DFT results

When O6SSi3 (space group Cm) is calculated with the Bethe-Salpeter equation (on r2SCAN's bands), the lowest singlet exciton binding energy from the Bethe–Salpeter equation is 3.017 eV, the E(first non-dark singlet) − E(S_1) is 560 meV and the ΔE_ST is 1213.3 meV.
When O6Se2Te (space group Pa-3) (gap: G0W0) is calculated with the Bethe-Salpeter equation (on r2SCAN's bands), the lowest singlet exciton binding energy from the Bethe–Salpeter equation is 0.380 eV, the E(first bright exciton) − E(S_1) is 0.000 meV, the E(first non-dark singlet) − E(S_1) is 0.000 meV, the first bright exciton's total oscillator strength is 2.14 per nm³ and the polarization-maximized oscillator strength of the lowest bright excitonic transition is 2.1 per nm³.
When thortveitite-type Ge2O7Sc2 (space group C2/m) (gap: G0W0) is calculated with the Bethe-Salpeter equation (on r2SCAN's bands), the lowest singlet exciton binding energy from the Bethe–Salpeter equation is 1.177 eV, the E(first bright exciton) − E(S_1) is 0.000 meV, the E(first non-dark singlet) − E(S_1) is 0.000 meV, the first bright exciton's total oscillator strength is 0.33 per nm³, the polarization-maximized oscillator strength of the lowest bright excitonic transition is 1.0 per nm³ and the ΔE_ST is 49.5 meV.
When B3O6Sb (space group C2) (gap: HSE06) is calculated with the Bethe-Salpeter equation (on r2SCAN's bands), the lowest singlet exciton binding energy from the Bethe–Salpeter equation is 1.135 eV, the E(first bright exciton) − E(S_1) is 0.000 meV, the E(first non-dark singlet) − E(S_1) is 0.000 meV, the first bright exciton's total oscillator strength is 2.78 per nm³, the polarization-maximized oscillator strength of the lowest bright excitonic transition is 8.3 per nm³ and the ΔE_ST is 1215.3 meV.
When MgO (space group Fm-3m) is calculated with the Bethe-Salpeter equation (on r2SCAN's bands), the lowest singlet exciton binding energy from the Bethe–Salpeter equation is 0.516 eV, the ΔE_ST is 87.8 meV, the polarization-maximized oscillator strength of the lowest bright excitonic transition is 7.1 per nm³, the first bright exciton's total oscillator strength is 7.13 per nm³, the E(first non-dark singlet) − E(S_1) is 0.000 meV and the E(first bright exciton) − E(S_1) is 0.000 meV. In experiments on it, the exciton binding is 0.08 eV (by optical reflectance).
We ran the Bethe-Salpeter equation (on r2SCAN's bands) on O3SbSr (space group R-3) (gap: G0W0) and found that its lowest singlet exciton binding energy from the Bethe–Salpeter equation is 0.281 eV, its E(first bright exciton) − E(S_1) is 0.000 meV, its E(first non-dark singlet) − E(S_1) is 0.000 meV, its first bright exciton's total oscillator strength is 3.56 per nm³, its polarization-maximized oscillator strength of the lowest bright excitonic transition is 5.3 per nm³ and its ΔE_ST is 251.9 meV.